Within DFT-r2SCAN, the zirconium tantalum cobalt silicide ZrTaCoSi₂ (space group F222) is found to have a density of states within about 0.4 eV of the Fermi energy of 0.545 states/eV per atom, a spin polarisation in the vicinity of the Fermi level of 2.38 % and a maximum site-projected spin moment of 1.522 Bohr magnetons.
Experiment gives CrPt3 (Pm-3m) an ordered moment of 2.88 μB (for Cr, polarized neutron diffraction). Within HISS, L12 CrPt₃ (space group Pm3̄m) is found to have a density of states within about 0.4 eV of the Fermi energy of 0.835 states/eV per atom, a spin polarisation in the vicinity of the Fermi level of 43.97 % and a maximum site-projected spin moment of 3.661 Bohr magnetons.
Within optPBE-vdW, a neutral Co vacancy in FeRh2Co (space group I-4m2) (32-atom cell) is found to have a density of states within about 0.4 eV of the Fermi energy of 1.429 states/eV per atom, a spin polarisation in the vicinity of the Fermi level of 0.36 % and a maximum site-projected spin moment of 2.502 Bohr magnetons.
Within DFT-PBEsol, Sc8As3Te4S (space group R-3m) is found to have a density of states within about 0.4 eV of the Fermi energy of 0.459 states/eV per atom.
HfVSe4 (space group P-3m1) (2 + 2 superlattice) was studied in rev-vdW-DF2, where its density of states within about 0.4 eV of the Fermi energy equals 0.504 states/eV per atom, its spin polarisation in the vicinity of the Fermi level equals 58.87 % and its maximum site-projected spin moment equals 1.207 Bohr magnetons.
Within DFT-HSE06, a Ge-on-Al substitution (site 1 of 2) in TiPd₄Al₃ intermetallic (space group R3̄m) (1 out of 12) is found to have a density of states within about 0.4 eV of the Fermi energy of 0.356 states/eV per atom.
Within MS-B86bl, a neutral Co interstitial in Sc3CoAl5 (space group Amm2) (36-atom cell) is found to have a density of states within about 0.4 eV of the Fermi energy of 0.507 states/eV per atom.
Within DFT-r2SCAN, pyrochlore Lu2V2O7 (space group Fd-3m) (at 4 GPa) (remark: doubtful: the average over energy may be far from the value at the Fermi level itself, and can even change the other way) is found to have a density of states within about 0.4 eV of the Fermi energy of 0.225 states/eV per atom.